Computed values

At the DFT-r2SCAN level, a (111)-oriented surface of Heusler Ru<sub>2</sub>MnSi (Fm-3m, no. 225) (top layer Si, then Ru) shows an electron work function of 5.30 eV.
According to DFT-r2SCAN, a (112)-oriented surface of YTaN<sub>2</sub> (Pnma, no. 62) has an electron work function of 3.58 eV.
At the DFT-PBEsol level, a (107)-oriented surface of Cs<sub>2</sub>K<sub>3</sub>O (Immm, no. 71) shows an electron work function of 2.02 eV.
According to r2SCAN+D3(BJ), an atomically thin sheet of Ni<sub>5</sub>SiSe<sub>2</sub> (I4/mmm, no. 139) (3 layers) has an electron work function of 4.76 eV.
According to PBEsol+D3(BJ), a (110)-oriented surface of InAu<sub>2</sub>Sb (P4/mmm, no. 123) (11.2 Å film) (remark: doubtful) has an electron work function of 4.52 eV.
At the DFT-r2SCAN level, a (001)-oriented surface of SrHg<sub>2</sub> (Imma, no. 74) (top layer Sr, then 2 Hg) shows an electron work function of 2.71 eV.
According to DFT-r2SCAN, a (111)-oriented surface of TaNiAs (Pnma, no. 62) (no spin) has an electron work function of 4.44 eV.
At the DFT-r2SCAN level, a (013)-oriented surface of Sc<sub>2</sub>SbS (Pnma, no. 62) shows an electron work function of 3.82 eV.
According to DFT-r2SCAN, a (0001)-oriented surface of CaCu5-type YFe<sub>5</sub> (P6/mmm, no. 191) (top layer 3 Fe, then YFe<sub>2</sub>) has an electron work function of 4.18 eV.
At the DFT-r2SCAN level, a (10-11)-oriented surface of Mn<sub>3</sub>Pt (P6<sub>3</sub>/mmc, no. 194) shows an electron work function of 3.95 eV.
At the DFT-r2SCAN level, the (111) surface of PrV2Al20 (Fd-3m) (ending in Pr over 3 Al) shows an electron work function of 3.73 eV.
At the DFT-r2SCAN level, a (111)-oriented surface of Pd<sub>4</sub>AuB (C2/m, no. 12) shows an electron work function of 5.08 eV.
According to DFT-r2SCAN, a (100)-oriented surface of type-I clathrate Ba<sub>4</sub>Cu<sub>3</sub>Ge<sub>20</sub> (top layer Ba<sub>3</sub>Cu<sub>2</sub>Ge<sub>4</sub>, then 2 Ge) has an electron work function of 3.34 eV.
At the HSE06+D3(BJ) level, a sheet of NbMo3S8 (Cm) (1 layer) shows an electron work function of 6.16 eV.
According to DFT-r2SCAN, a (101)-oriented surface of MgZr<sub>2</sub>Ti (P4/mmm, no. 123) (top layer Zr, then Mg) has an electron work function of 3.56 eV.
At the DFT-r2SCAN level, the (10-11) surface of Cr2GaC (P63/mmc) (ending in Ga over Cr and C) shows an electron work function of 4.46 eV.
At the DFT-r2SCAN level, a (211)-oriented surface of Ti<sub>5</sub>GeSi<sub>2</sub> (I4/mcm, no. 140) shows an electron work function of 4.04 eV.
At the DFT-r2SCAN level, a (110)-oriented surface of MnFeAl<sub>2</sub> (Pmmm, no. 47) (top layer MnFeAl<sub>2</sub>, then MnFeAl<sub>2</sub>) shows an electron work function of 4.42 eV.
According to DFT-r2SCAN, a (010)-oriented surface of Mg<sub>8</sub>Sn (Cmcm, no. 63) has an electron work function of 3.63 eV.
At the DFT (LDA) level, a (11-20)-oriented surface of Ti<sub>4</sub>InSnC<sub>2</sub> (P-6m2, no. 187) (7.8 Å film) shows an electron work function of 3.73 eV.
According to DFT-r2SCAN, a (110)-oriented surface of B2 NiAl (Pm-3m, no. 221) (no spin) has an electron work function of 4.84 eV. Measurements on it find a work function of 4.81 eV (CsCl structure (B2), (110) face, photoemission low-energy cutoff).
At the DFT-r2SCAN level, the (100) surface of Y2Hf2N3 (C2/m) (ending in half a plane of N over Y) shows an electron work function of 4.47 eV.
According to DFT-r2SCAN, a (001)-oriented surface of FeRhAl<sub>2</sub> (P4/nmm, no. 129) has an electron work function of 2.97 eV.
At the DFT-r2SCAN level, a (001)-oriented surface of CuAl2-type Mo<sub>2</sub>B (top layer B, then 2 Mo) shows an electron work function of 5.06 eV.
At the DFT-HSE06 level, a (100)-oriented surface of Gd<sub>2</sub>CuO<sub>4</sub> (I4/mmm, no. 139) (7.7 Å film) (remark: doubtful: this k-mesh is coarse for a metal) shows an electron work function of 4.31 eV.
According to DFT-r2SCAN, a (101)-oriented surface of V<sub>8</sub>Pt (I4/mmm, no. 139) (5.7 Å film) has an electron work function of 3.83 eV.
According to DFT-r2SCAN, a (111)-oriented surface of pyrochlore Bi<sub>2</sub>Ru<sub>2</sub>O<sub>7</sub> (top layer 3 O, then O) has an electron work function of 5.68 eV.
According to DFT-r2SCAN, a (01-15)-oriented surface of MnCo<sub>2</sub>Ga<sub>4</sub> (R-3m, no. 166) has an electron work function of 4.56 eV.
At the vdW-DF2 level, the (001) surface of Ni2Cu (I41/amd) (10.5 Å film) shows an electron work function of 4.78 eV.
At the DFT-r2SCAN level, a (100)-oriented surface of Pt<sub>5</sub>Si<sub>2</sub> (C2/c, no. 15) shows an electron work function of 5.06 eV.
At the DFT-r2SCAN level, a (20-1)-oriented surface of Cu<sub>2</sub>MgIn<sub>2</sub>S<sub>5</sub> (Cm, no. 8) (top layer a half-occupied layer of Cu, then S) shows an electron work function of 5.72 eV.
At the DFT-r2SCAN level, a (100)-oriented surface of Cu<sub>3</sub>PSe<sub>2</sub>S<sub>2</sub> (Pmn2<sub>1</sub>, no. 31) (top layer CuPSe<sub>2</sub>, then S) shows an electron work function of 5.57 eV.